PBEsol gives HfSeH₂ [Pmn2₁] (-1% uniaxial strain along [100]) (remark: without LO-TO splitting) a highest phonon wavenumber at q = 0 (without LO–TO splitting) of 1437 1/cm. PBEsol predicts that TiWGe₂Si₂ [C2] (remark: without LO-TO splitting) has a highest phonon wavenumber at q = 0 (without LO–TO splitting) of 405 1/cm. SevenNet-0 (machine-learned potential) gives CdAgCl₃ [P3̄1m] (remark: without LO-TO splitting) a highest phonon wavenumber at q = 0 (without LO–TO splitting) of 225 1/cm. PET-OMat-S (machine-learned potential) predicts that TaNi [P4/mmm] (remark: without LO-TO splitting) has a highest phonon wavenumber at q = 0 (without LO–TO splitting) of 208 1/cm. HSE06 gives LiHSe [Cc] (+1.6% uniaxial strain along [001]) (remark: without LO-TO splitting) a highest phonon wavenumber at q = 0 (without LO–TO splitting) of 2387 1/cm. r2SCAN gives CaAuF₅ [P1̄] (remark: without LO-TO splitting) a highest phonon wavenumber at q = 0 (without LO–TO splitting) of 604 1/cm. r²SCAN+rVV10 gives Sb(TeO3)Cl [Pnma] (remark: has imaginary modes; without LO-TO splitting) a highest phonon wavenumber at q = 0 (without LO–TO splitting) of 807 1/cm. In experiments on Bi2Se3 (R-3m), the highest zone-centre phonon is 178 cm⁻¹ (at 4 K, by Raman scattering, on a single crystal). WC predicts that Bi₂Se₃ [P2₁/m] (remark: without LO-TO splitting) has a highest phonon wavenumber at q = 0 (without LO–TO splitting) of 176 1/cm. r2SCAN gives Sr3Cu2Zn2As4 [P-3m1] (remark: without LO-TO splitting) a highest phonon wavenumber at q = 0 (without LO–TO splitting) of 202 1/cm. r2SCAN gives half-Heusler HoNiBi (remark: without LO-TO splitting) a highest phonon wavenumber at q = 0 (without LO–TO splitting) of 168 1/cm. r2SCAN predicts that Al2Ga2NAs3 [Cm] (remark: without LO-TO splitting) has a highest phonon wavenumber at q = 0 (without LO–TO splitting) of 530 1/cm. r²SCAN+rVV10 predicts that ScPSe₂S₂ [P1̄] (remark: without LO-TO splitting) has a highest phonon wavenumber at q = 0 (without LO–TO splitting) of 547 1/cm. r²SCAN+rVV10 gives Ba2US6 [P42/nmc] (remark: without LO-TO splitting) a highest phonon wavenumber at q = 0 (without LO–TO splitting) of 508 1/cm. PBEsol predicts that Y2PbSnO6 [R-3] (remark: without LO-TO splitting) has a highest phonon wavenumber at q = 0 (without LO–TO splitting) of 621 1/cm. r²SCAN+U gives BaCoNb2O8 [P-1] (remark: without LO-TO splitting) a highest phonon wavenumber at q = 0 (without LO–TO splitting) of 892 1/cm. PBEsol predicts that ilmenite-type CaSnO₃ (remark: without LO-TO splitting) has a highest phonon wavenumber at q = 0 (without LO–TO splitting) of 601 1/cm.